Formula & Space group & Case & experiment & Method & Remark & Highest zone-center phonon [cm⁻¹] \\
\hline
Lu₂RbF₇ & No. 65 & - & - & r²SCAN & without LO-TO splitting & 464 \\
TiKS₂ & No. 164 & - & - & r²SCAN & without LO-TO splitting & 388 \\
Al₂CuNi & No. 123 & - & - & PBEsol & without LO-TO splitting & 360 \\
CdCl2 & R-3m & +2% biaxial strain in the (0001) plane, other dimensions held & - & r²SCAN+D3(BJ)-ATM & without LO-TO splitting & 221 \\
Sn₃ScF₉ & No. 148 & - & - & r²SCAN+rVV10 & without LO-TO splitting & 567 \\
ThBeN₂ & No. 122 & - & - & r²SCAN+rVV10 & without LO-TO splitting & 622 \\
tantalum phosphide & No. 109 & - & highest zone-centre phonon = 411 cm⁻¹ (single crystal, Raman at room temperature) & PBEsol & without LO-TO splitting & 409 \\
Al₂TaW & No. 123 & - & - & PET-OMAD-S (machine-learned potential) & without LO-TO splitting & 321 \\
copper dialuminide & No. 164 & - & - & PBEsol & without LO-TO splitting & 344 \\
pyrite-type gold diantimonide & - & - & - & PBEsol & without LO-TO splitting & 160 \\
InGaAl2P4 & P-42m & - & - & PBEsol & without LO-TO splitting & 423 \\
4H-silver & No. 194 & - & - & PET-OMAD-S (machine-learned potential) & without LO-TO splitting & 176 \\
Bi₅CsTe₈ & No. 12 & - & - & r²SCAN+rVV10 & without LO-TO splitting & 140 \\
lithium fluoride & - & +2% uniaxial deformation along [001] & unstrained LiF (Fm-3m): highest zone-centre phonon = 305.2 cm⁻¹ & PBEsol & without LO-TO splitting & 331 \\
BiLiCs₂Cl₆ & No. 225 & - & - & PBEsol & without LO-TO splitting & 273 \\
AgNaBr₂ & No. 59 & - & - & r²SCAN & without LO-TO splitting & 167 \\
VTaHfC₂ & No. 160 & - & - & PET-OMAD-S (machine-learned potential) & without LO-TO splitting & 666 \\
magnesium oxide & - & under an applied pressure of 3 GPa & MgO (rocksalt, Fm-3m) at ambient pressure: highest zone-centre phonon = 401 cm⁻¹ (powder, IR absorption) & PBE & without LO-TO splitting & 392 \\
Sn₃C₂Ge & No. 156 & - & - & MACE-MPA-0 (machine-learned potential) & without LO-TO splitting & 527 \\
rocksalt tantalum carbide & - & under an applied pressure of 8 GPa & - & PBEsol & without LO-TO splitting & 590 \\
D022 vanadium trialuminide & - & - & - & PBEsol & without LO-TO splitting & 392 \\
AlMg₂LiNa₄F₁₂ & No. 4 & - & - & r²SCAN & without LO-TO splitting & 643 \\
ZnPt & P-6m2 & on the lattice of LiPt & - & PET-OMat-S (machine-learned potential) & without LO-TO splitting & 251 \\
TlOCN & No. 46 & - & - & r²SCAN+rVV10 & without LO-TO splitting & 2164 \\
Pb₂LaNaO₆ & No. 121 & - & - & MACE-MPA-0 (machine-learned potential) & without LO-TO splitting & 635 \\
AlBAs₂ & No. 115 & - & - & PBEsol & without LO-TO splitting & 606 \\
HfMoN & P3m1 & - & - & PBEsol & without LO-TO splitting & 572 \\
InLaGe & No. 194 & - & - & PET-OMAD-S (machine-learned potential) & without LO-TO splitting & 217 \\
LiAl2Se3I & Cm & - & - & r²SCAN+rVV10 & without LO-TO splitting & 403 \\
ZnThPN & No. 129 & - & - & r²SCAN & without LO-TO splitting & 565 \\
Rb3As & P63/mmc & - & - & PET-OMAD-S (machine-learned potential) & without LO-TO splitting & 98 \\
V₂SrTl₄O₈ & No. 88 & - & - & r²SCAN+rVV10 & without LO-TO splitting & 854 \\